Computed values

Within HLE17, Mg2In2S3Te2 (space group P-3m1, no. 164) is found to have a hole conductivity effective mass (directional harmonic mean) of 0.355 m_0. Within r²SCAN+rVV10, melt-quenched amorphous Si0.89Ge0.11O2 (remark: a learned potential made the glass) is found to have an average Ge Born effective charge Z* of 3.18 e, an average O Born effective charge Z* of -1.60 e and an average Si Born effective charge Z* of 3.21 e. Within HSEsol, LaCu16Ga8Al7Te32 (space group P-4, no. 81) is found to have a calculated band gap of 1.6 eV. Within HSE06, Fr2MoOI5 (space group I4mm, no. 107) (-1.5% uniaxial strain along [110]) (remark: not the ground state) is found to have a calculated band gap of 1.7 eV. Within r²SCAN with HSE06 band edges, interstitial H (H_{i}) in lithium ditungstate (space group P-1, no. 2) is found to have a (0/+) defect level above the top of the valence band of 3.75 eV, a (0/+) defect level below the bottom of the conduction band of 1.37 eV, a (−/0) defect level above the top of the valence band of 4.70 eV and a (−/0) defect level below the bottom of the conduction band of 0.41 eV. Within PBEsol, intermetallic BaPtGa (space group P6_3/mmc, no. 194) (on the lattice of SrPtGa) is found to have an electron-phonon resistivity at 300 K of 28 uOhm cm. Experimentally, HfSi (Pnma) has a volume of 16.97 Å³/atom (diffraction). FeB-type hafnium monosilicide was studied in r2SCAN, where its cell volume per atom equals 17 Å^3/atom. the hexagonal C(0001)/SrCu2O2(101) interface was studied in r²SCAN+rVV10, where its shortest film–substrate distance equals 3.01 Å and its dipole-induced potential shift at the interface equals 1.02 eV. SrAg2S2 (strontium silver sulfide) (space group I4_1/amd, no. 141) was studied in HSE06, where its cell volume per atom equals 24 Å^3/atom. Within PET-MAD-S 1.6 (machine-learned potential), intermetallic TiIrZn2 (space group F-43m, no. 216) is found to have an E_form of -0.5 eV atom⁻¹. As measured, unstrained CuInS2 (chalcopyrite, I-42d) has a band gap of 1.53 eV (300 K). CuAu-ordered copper indium disulfide (-1% uniaxial strain along [110]) was studied in r2SCAN, where its calculated band gap equals 0.3 eV. The (110) surface of Ba(OH)2·H2O (space group Pmc21) (ending in H (out of OH) over O (out of OH), OH and BaH, from the bulk band edges) was studied in HSE06, where its surface electron affinity χ equals 0.4 eV.